DFT results

monoclinic Al2Se3 (Cc); GW (G₀W₀@r2SCAN); calculated bandgap energy 3.59 eV [experimental value: band gap = 3.1 eV (α, monoclinic)]
monoclinic NaReN2 (P21/m); hybrid DFT (HSE06); calculated bandgap energy 0.00 eV
orthorhombic BiF3 (Cmcm); hybrid DFT (HSE06); calculated bandgap energy 6.84 eV
orthorhombic Sn2ZrTiO6 (Amm2); GW (G₀W₀@PBE); calculated bandgap energy 2.28 eV
Hf(AsO4)Cl (P4/nmm), start: r²SCAN; GW (G₀W₀@r2SCAN); calculated bandgap energy 7.22 eV
B1 CdS; optB88-vdW; calculated bandgap energy 0.15 eV [experimental value: CdS (phase not stated): band gap = 2.42 eV (direct, bulk)]
cubic MgHfF6 (Fm-3m); hybrid DFT (HSE06); calculated bandgap energy 9.76 eV
LiAgSn2Te3 (R3m); hybrid DFT (HSE06); calculated bandgap energy 0.84 eV
zinc-blende ZnS (F-43m), at 6 GPa; AM05; calculated bandgap energy 2.46 eV [experimental value: ZnS (zinc blende, F-43m) at ambient pressure: band gap = 3.68 eV (direct, bulk)]
w-BN (P63mc), at a pressure of 16 GPa; DFT-PBE; calculated bandgap energy 5.13 eV [experimental value: BN (hexagonal, P63/mmc) at ambient pressure: band gap = 5.95 eV (single crystal, direct, estimated from experiment)]
orthorhombic Li2GeS3 (Imm2); hybrid DFT (HSE06); calculated bandgap energy 2.35 eV
B19 TiPt(001) surface (Pmma), 9.6 Å thick; DFT (r2SCAN); calculated bandgap energy 0.00 eV
monoclinic CuAuCl4 (C2/c); hybrid DFT (HSE06); calculated bandgap energy 0.99 eV
monoclinic AgPaTe3 (Cm); r2SCAN+rVV10; calculated bandgap energy 0.00 eV
tetragonal Nb2Si2C3 (I4/mmm); optB88-vdW; calculated bandgap energy 0.00 eV
tetragonal TeO2 (P-421m); hybrid DFT (HSE06); calculated bandgap energy 4.18 eV [experimental value: TeO2 (P41212): band gap = 3.58 eV (powder, 295 K, diffuse reflectance)]